Simulation summary

At the DFT (PBEsol) level, wurtzite ZnSe shows a modulus of rigidity (Hill average) of 27.95 GPa, a modulus of elasticity (Hill average) of 73.44 GPa, a C11 of 105.3 GPa, a C12 of 50.79 GPa and a C13 of 38.64 GPa. Experiment gives ZnSe (F-43m) a shear modulus of 29.1 GPa and a Young's modulus of 70.3 GPa (polycrystal, CVD material).
At the DFT (PBEsol) level, wurtzite AlN (+1.5% uniaxial strain along [11-20]) shows a modulus of rigidity (Hill average) of 118.4 GPa, a modulus of elasticity (Hill average) of 295.6 GPa, a strain energy E_s of 2.226 meV/atom, a uniaxial stress (+ tensile, − compressive) of 4.559 GPa and a Poisson's ratio ν_H in the Hill approximation of 0.248. As measured, unstrained AlN (P63mc) has a shear modulus of 130 GPa and a Poisson's ratio of 0.26. As measured, unstrained AlN (hexagonal, P63mc) has a Young's modulus of 350 GPa (ceramic, approximate).
At the PET-OMAD-S (machine-learned potential) level, GaYN2 [P-4m2, No. 115] shows a modulus of rigidity (Hill average) of 30.54 GPa, a modulus of elasticity (Hill average) of 85.23 GPa, a C11 of 240.2 GPa, a C12 of 70.98 GPa, a C13 of 106.5 GPa and a C33 of 177.5 GPa.
According to DFT (PBE), antifluorite Li2S [Fm-3m, No. 225] has a modulus of rigidity (Hill average) of 33.06 GPa, a modulus of elasticity (Hill average) of 78.04 GPa, a C11 of 84.19 GPa, a C12 of 18.89 GPa and a C44 of 33.34 GPa.
According to PET-OMAD-S (machine-learned potential), PdTe2 [P-3m1] has a modulus of rigidity (Hill average) of 27.99 GPa, a modulus of elasticity (Hill average) of 74.77 GPa, a C11 of 131.0 GPa, a C12 of 52.87 GPa, a C13 of 58.11 GPa and a C33 of 91.03 GPa.
According to PET-OMat-S (machine-learned potential), diamond-cubic Ge has a modulus of rigidity (Hill average) of 41.93 GPa, a modulus of elasticity (Hill average) of 100.5 GPa, a C11 of 95.94 GPa, a C12 of 35.32 GPa, a C44 of 52.11 GPa and a Poisson's ratio ν_H in the Hill approximation of 0.198. Experiment gives it a shear modulus of 55.7 GPa (isotropic average), a Young's modulus of 141 GPa (orientation average), a C11 of 128.5 GPa (300 K), a C12 of 48 GPa (single crystal, 300 K), a C44 of 66.8 GPa (single crystal, 293 K, high purity) and a Poisson's ratio of 0.27 (298 K).
According to DFT (PBEsol), ordered Ge0.5Si0.5O2 [I-4, No. 82] has a modulus of rigidity (Hill average) of 23.15 GPa, a modulus of elasticity (Hill average) of 53.59 GPa, a C11 of 68.20 GPa, a C12 of -17.59 GPa and a C13 of 20.35 GPa.
According to DFT (PBEsol), Li3Sb [Fm-3m, No. 225] (+1.6% uniaxial strain along [110]) has a modulus of rigidity (Hill average) of 26.87 GPa, a modulus of elasticity (Hill average) of 63.15 GPa, a strain energy E_s of 0.884 meV/atom, a uniaxial stress (+ tensile, − compressive) of 1.019 GPa and a Poisson's ratio ν_H in the Hill approximation of 0.175.
According to PET-OMAD-S (machine-learned potential), Cd2CaSb2 [P-3m1, No. 164] has a modulus of rigidity (Hill average) of 18.28 GPa, a modulus of elasticity (Hill average) of 48.13 GPa, a C11 of 82.20 GPa, a C12 of 35.02 GPa, a C13 of 24.12 GPa and a C33 of 66.57 GPa.
According to PET-OMAD-S (machine-learned potential), L12 Cu3Au has a modulus of rigidity (Hill average) of 48.43 GPa, a modulus of elasticity (Hill average) of 131.3 GPa, a C11 of 191.4 GPa, a C12 of 131.0 GPa, a C44 of 66.40 GPa and a Poisson's ratio ν_H in the Hill approximation of 0.355. In the lab, it shows a C11 of 190.7 GPa (fcc, single crystal, ordered), a C12 of 138.3 GPa (fcc, single crystal, ordered) and a C44 of 66.3 GPa (fcc, single crystal, ordered). In the lab, Cu3Au (fcc, Fm-3m) shows a Young's modulus of 114.74 GPa (polycrystal).
According to DFT (PBEsol), ordered Cd0.75Hg0.25S0.5Se0.5 [Pmm2, No. 25] has a modulus of rigidity (Hill average) of 16.06 GPa, a modulus of elasticity (Hill average) of 44.04 GPa, a Poisson's ratio ν_H in the Hill approximation of 0.371, an aggregate compressional wave velocity V_P of 3.630 km s⁻¹ and a polycrystalline shear wave velocity of 1.643 km s⁻¹.
At the PET-OMAD-S (machine-learned potential) level, galena (PbS) [Fm-3m] (at 2 GPa) shows a modulus of rigidity (Hill average) of 26.53 GPa, a modulus of elasticity (Hill average) of 69.55 GPa, a C11 of 159.0 GPa, a C12 of 12.43 GPa, a C44 of 11.24 GPa and a Poisson's ratio ν_H in the Hill approximation of 0.311. In the lab, PbS (Fm-3m) at ambient pressure shows a Young's modulus of 70.2 GPa (300 K, from measured sound speeds, ultrasonic pulse-echo), a C12 of 29.8 GPa (300 K), a C44 of 24.8 GPa (300 K) and a Poisson's ratio of 0.27 (polycrystal, PECS sintered). In the lab, PbS (galena, Fm-3m) at ambient pressure shows a shear modulus of 31.9 GPa (298 K, Voigt-Reuss-Hill average) and a C11 of 124 GPa (298 K).
According to PET-OMAD-S (machine-learned potential), α-Sn has a modulus of rigidity (Hill average) of 18.46 GPa, a modulus of elasticity (Hill average) of 48.27 GPa, a C11 of 57.79 GPa, a C12 of 33.83 GPa, a C44 of 24.67 GPa and a Poisson's ratio ν_H in the Hill approximation of 0.308. Experimentally, it has a C11 of 69 GPa (gray tin, 300 K), a C12 of 29.3 GPa (gray tin) and a C44 of 36.2 GPa (gray tin). Experimentally, Sn (I41/amd) has a Young's modulus of 55 GPa (298 K) and a Poisson's ratio of 0.33 (293 K, annealed). Experimentally, Sn (tetragonal, I41/amd) has a shear modulus of 18.4 GPa.
According to SevenNet-l3i5 (machine-learned potential), ordered GaP0.75Sb0.25 [Amm2, No. 38] (on the lattice of In4P3Sb) has a modulus of rigidity (Hill average) of 25.41 GPa, a modulus of elasticity (Hill average) of 44.68 GPa, a Poisson's ratio ν_H in the Hill approximation of -0.121, an aggregate compressional wave velocity V_P of 3.599 km s⁻¹, a polycrystalline shear wave velocity of 2.679 km s⁻¹ and a θ_D^el of 279.4 K.
At the DFT (PBE) level, HgZnS2 [P3m1] shows a modulus of rigidity (Hill average) of 21.51 GPa, a modulus of elasticity (Hill average) of 57.41 GPa, a C11 of 81.94 GPa and a C12 of 43.22 GPa.
According to PET-OMAD-S (machine-learned potential), La4O4SeS [C2/m, No. 12] has a modulus of rigidity (Hill average) of 38.66 GPa, a modulus of elasticity (Hill average) of 102.5 GPa, a frequency of the highest optical mode at Γ in the computed cell of 416.1 cm⁻¹, a mixing energy relative to La2O2S and La2O2Se in the P-3m1 structure of 1.921 meV/atom, a Poisson's ratio ν_H in the Hill approximation of 0.325 and an aggregate compressional wave velocity V_P of 4.954 km s⁻¹.
At the PET-MAD-S 1.6 (machine-learned potential) level, ScLa3N [Pm-3m, No. 221] shows a modulus of rigidity (Hill average) of 22.65 GPa, a modulus of elasticity (Hill average) of 58.69 GPa, a C11 of 78.04 GPa, a C12 of 32.72 GPa, a C44 of 22.65 GPa and a Poisson's ratio ν_H in the Hill approximation of 0.295.
At the DFT-LDA level, rock-salt KCl [Fm-3m] shows a modulus of rigidity (Hill average) of 11.78 GPa, a modulus of elasticity (Hill average) of 30.46 GPa, a C11 of 59.79 GPa, a C12 of 6.81 GPa, a C44 of 6.37 GPa and a Poisson's ratio ν_H in the Hill approximation of 0.292. As measured, it has a shear modulus of 9.47 GPa (rock salt, single crystal, 297 K, Hill average of single-crystal elastic constants, resonance), a Young's modulus of 24 GPa (single crystal, 298 K, forged), a C11 of 40.9 GPa (single crystal, 298 K), a C12 of 6.9 GPa (cubic, single crystal, 298 K, adiabatic), a C44 of 6.29 GPa (single crystal, 300 K) and a Poisson's ratio of 0.27 (sylvite).
According to PET-MAD-S 1.6 (machine-learned potential), alpha-MoB2 (on the lattice of NbB2) has a modulus of rigidity (Hill average) of 115.8 GPa, a modulus of elasticity (Hill average) of 280.2 GPa, a C11 of 369.3 GPa, a C12 of 44.66 GPa, a C13 of 101.8 GPa and a C33 of 227.7 GPa. When unstrained MoB2 (phase not stated) is measured, the Young's modulus is 569 GPa.
At the PBE+D3(BJ) level, ZnO [P42/mnm, No. 136] shows a modulus of rigidity (Hill average) of 31.94 GPa, a modulus of elasticity (Hill average) of 88.35 GPa, an E − E_ZB of 26.99 meV/atom, a Poisson's ratio ν_H in the Hill approximation of 0.383 and an aggregate compressional wave velocity V_P of 5.608 km s⁻¹. Experimentally, ZnO (P63mc) has a Young's modulus of 116 GPa (ceramic, 298 K, 1.8% porosity) and a longitudinal speed of sound of 6.37 km/s (303 K). Experimentally, ZnO (hexagonal, P63mc) has a shear modulus of 45 GPa (polycrystal, 293 K). Experimentally, ZnO (wurtzite, P63mc) has a Poisson's ratio of 0.353 (Voigt average from measured single-crystal stiffnesses).
At the PET-OMAD-S (machine-learned potential) level, sudburyite (PdSb) shows a modulus of rigidity (Hill average) of 28.88 GPa, a modulus of elasticity (Hill average) of 79.78 GPa, a C11 of 139.0 GPa, a C12 of 102.2 GPa, a C13 of 90.37 GPa and a C33 of 164.9 GPa.
At the PET-MAD-S 1.6 (machine-learned potential) level, AlCuHf2 [Fm-3m, No. 225] shows a modulus of rigidity (Hill average) of 22.79 GPa, a modulus of elasticity (Hill average) of 64.23 GPa, a C11 of 175.8 GPa, a C12 of 65.51 GPa, a C13 of 112.8 GPa and a C33 of 127.3 GPa.
According to DFT (PBEsol), ordered Hg0.5Zn0.5S0.5Se0.5 [P3m1, No. 156] has a modulus of rigidity (Hill average) of 19.91 GPa, a modulus of elasticity (Hill average) of 53.70 GPa, a C11 of 79.60 GPa, a C12 of 44.56 GPa, a C13 of 43.15 GPa and a C33 of 118.2 GPa.
At the DFT (PBEsol) level, 4H-ZnS shows a modulus of rigidity (Hill average) of 34.43 GPa, a modulus of elasticity (Hill average) of 90.18 GPa, a C11 of 128.4 GPa, a C12 of 60.31 GPa and a C13 of 47.25 GPa. When ZnS (F-43m) is measured, the Young's modulus is 74.5 GPa (Cleartran). When ZnS (sphalerite, F-43m) is measured, the shear modulus is 31.5 GPa (298 K).